HfNiP2 (P4/nmm, No. 129)
functional: r²SCAN
ħω_p: 4.24 eV
rms electron group velocity at E_F: 6.05 ×10⁵ m/s
ρ_0 × λ: 17.9 ×10⁻¹⁶ Ω m²
lowest Drude plasma frequency: 2.53 eV
maximum plasma energy ħω_p: 4.88 eV
resistivity–mean free path product along the best axis: 13.7 ×10⁻¹⁶ Ω m²

4H-carborundum, C-vacancy-assisted migration of C-site N, +2 charge state, unpaired electrons: 1
functional: r²SCAN
remark: this method missed its lab check
barrier height for (0 0 1) in-plane migration: 4.36 eV

Ba21Al40 (P31m, No. 157)
functional: r²SCAN
free-carrier plasma energy without interband screening: 1.26 eV
minimum unscreened plasma energy over polarizations: 0.76 eV
energy of the lowest plasmon mode: 10.79 eV
percentage of solar radiation absorbed by an opaque slab: 42 %
T_lum (film thickness 10 nm): 21 %
bandwidth of hyperbolic dispersion: 0.00 eV

La2PdCu4Ge3 (P-4m2, No. 115)
functional: r²SCAN
partial DOS of La 5d states at E_F per eV and La atom: 0.57
partial DOS of La 4f states at E_F per eV and La atom: 0.075
partial DOS of Pd 4d states at E_F per eV and Pd atom: 0.23
partial DOS of Cu 3d states at E_F per eV and Cu atom: 0.13
partial DOS of Ge 4s states at E_F per eV and Ge atom: 0.026
partial DOS of Ge 4p states at E_F per eV and Ge atom: 0.39

Na2FeSnF6 (P1, No. 1)
functional: r2SCAN+U
net spin moment: 0.40 μB per atom

LaNi2Si2 (I4/mmm, No. 139)
functional: GGA-PBEsol
electronic density of states near the Fermi level (within about 0.2 eV): 0.791 states/eV per atom

PdAu2Al6 (Immm, No. 71)
functional: optB86b-vdW
electronic density of states near the Fermi level (within about 0.2 eV): 0.323 states/eV per atom

Co3RuIr4 (P4/mmm, No. 123)
functional: r2SCAN+SOC
magnetocrystalline anisotropy constant: 6.36 MJ/m³
MCA energy: 1.4 meV per magnetic atom
magnetocrystalline anisotropy field μ₀H_A: 64 T
magnetic hardness parameter κ: 11.30
theoretical maximum energy product: 12 kJ/m³
spin magnetization: 0.25 T

Pb2SeTe (Pmmn, No. 59)
functional: HSE
computed smallest valence-to-conduction band gap at the same k-point: 0.879 eV
lab value: PbSe0.5Te0.5 (alloy, Fm-3m): band gap 0.3 eV (300 K, optical gap)

TiNb3Fe4Al16 (P4/mmm), double counting: fixed, bands: pbesol, kelvin: 600
functional: PBEsol+DMFT at 600 K with a fixed double counting
magnetic-ion character at the poorer band edge in DMFT, set to 0 if gapless or if a wide band determines the gap: 0.00 %

LaCu4 (I-4m2, No. 119)
functional: r²SCAN
(ρλ)_max (worst transport axis): 37.3 ×10⁻¹⁶ Ω m²

C8H16BrCoN4O5 (P21/m, No. 11)
functional: r2SCAN+rVV10 shifted to the HSE06 gap
E_onset (direct absorption, α = 1/μm): 3.55 eV
computed onset–gap separation (E_onset − E_gap): 0.43 eV
E_onset (direct absorption, α = 10/μm): 4.12 eV
absorption coefficient at 589 nm from direct transitions: 0.00 per μm
theoretical maximum power conversion efficiency of a 0.5 μm thick solar cell from direct absorption: 1.2 %

C16H16Ag2F6N2O6S4 (P-1, No. 2)
functional: r2SCAN+rVV10
elastic shear modulus: 5.2 GPa
modulus of elasticity in tension: 13.9 GPa
Poisson's ratio (μ): 0.35
volumetric mass density: 2.31 g/cm^3
bulk modulus (K): 15.1 GPa
universal elastic anisotropy (A_U): 4.1

Ba2CoRhGa6 (R-3m, No. 166)
functional: r²SCAN
remark: metallic, and in good metals electrons carry most of the heat
bulk modulus divided by modulus of rigidity: 1.99
v_l: 4.26 km s⁻¹
shear-wave speed c_s: 2.34 km s⁻¹
Debye velocity: 2.61 km s⁻¹
Debye temperature θ_D: 281 K
theoretical minimum κ_L: 0.65 W/m-K

Na2MgBr2Cl2 (Pbam)
functional: G₀W₀@r2SCAN (with r2SCAN's spin-orbit coupling added)
computed min. direct gap (G0W0, incl. SOC): 7.14 eV
computed difference between the direct and fundamental band gaps (G0W0+SOC): 0.00 eV

Nb2MoO8 (P1, No. 1)
functional: r²SCAN
elastic shear modulus: 55.6 GPa
modulus of elasticity in tension: 147 GPa
Poisson's ratio (μ): 0.33
volumetric mass density: 4.39 g/cm^3
bulk modulus (K): 134 GPa
universal elastic anisotropy (A_U): 0.71

Ho2Si4CN6 (P21/c, No. 14), N antisite on the C site, at the allowed chemical potentials that minimize its formation energy
functional: r2SCAN with HSE06 band edges
defect formation energy at mid-gap: -0.12 eV

BeZnTe2 (P3m1), (11-20) surface, 4.1 Å film
functional: r²SCAN
surface formation energy: 0.24 J/m2

BaGe2O4 (P21/c, No. 14)
functional: r²SCAN
volumetric mass density: 4.86 g/cm^3
ΔE vs. competing phases: 72 meV/atom
cohesive energy per atom: 5.14 eV per atom

Yb2O2(CN2) (P-3m1, No. 164)
functional: r²SCAN
mean atoms-in-molecules (AIM) charge on Yb: 2.15 e
mean atoms-in-molecules (AIM) charge on C: 1.76 e
mean atoms-in-molecules (AIM) charge on O: -1.37 e
mean atoms-in-molecules (AIM) charge on N: -1.65 e

K4Nb2S11 (Pca21, No. 29)
functional: r2SCAN+rVV10 shifted to the HSE06 gap
a-axis refractive index at 589 nm: 2.49
b-axis refractive index at 589 nm: 2.52
c-axis refractive index at 589 nm: 2.59

elemental silicon, complex of a N interstitial defect and substitutional N
functional: r²SCAN
pairing energy for (N_Si-N_i)^{×} from N_Si^{×} + N_i^{×} (energy released on pairing): 2.19 eV

chalcopyrite MgGeSb2
functional: r2SCAN+rVV10
B_0: 46 GPa

cubic ZnSe(110) on top of cubic K2O(111)
functional: r2SCAN+rVV10
ideal work of separation (W_sep): 0.223 J/m2
shortest film–substrate distance: 3.32 Å
dipole-induced potential shift at the interface: 1.33 eV

Zn2PdCl8 (C2/m, No. 12)
functional: r2SCAN+rVV10
m_e* (DOS): 15 mₑ
effective conduction band density of states (300 K): 1.4e+21 cm^-3
gap to the next-higher conduction band: 0.11 eV
hole mass: 2.6 mₑ
hole DOS mass m_dh: 4.5 mₑ
effective valence band density of states (300 K): 2.4e+20 cm^-3

RbKGeS3 (C2/m, No. 12)
functional: r2SCAN+rVV10
effective mass of electrons: 1.00 mₑ

C17H14CoN2O4 (P-1, No. 2)
functional: HSE
computed smallest direct gap: 3.22 eV

CuAu(101) on TaB(101) (CrB structure)
functional: r2SCAN+rVV10
separation work: 3.24 J/m2
adhesion work (no more than twice the surface energy of the metal): 2.81 J/m2
equilibrium wetting angle θ_eq: 0 deg
vertical distance across the interface: 1.66 Å

Ca3Au3Zn2 (Cmcm, No. 63)
functional: r²SCAN
mean atoms-in-molecules (AIM) charge on Ca: 1.41 e
mean atoms-in-molecules (AIM) charge on Au: -1.39 e
mean atoms-in-molecules (AIM) charge on Zn: -0.03 e

Mg8Ga2SnPb (I4/mmm, No. 139)
functional: GGA-PBEsol
longitudinal acoustic velocity (polycrystalline average): 4.475 km s⁻¹
aggregate shear-wave velocity V_S: 2.563 km s⁻¹
Debye temperature from elastic constants: 293.4 K

Cu2Fe3Ti(PO4)6 (P1)
functional: r2SCAN+U
nearest-neighbour P–O distance: 1.51 Å
nearest-neighbour Ti–O distance: 1.87 Å
nearest-neighbour Fe–O distance: 1.89 Å
nearest-neighbour Cu–O distance: 2.02 Å

Cs2PtBi2 (Cmcm, No. 63)
functional: revTPSS
volume per atom: 40.9 Å^3/atom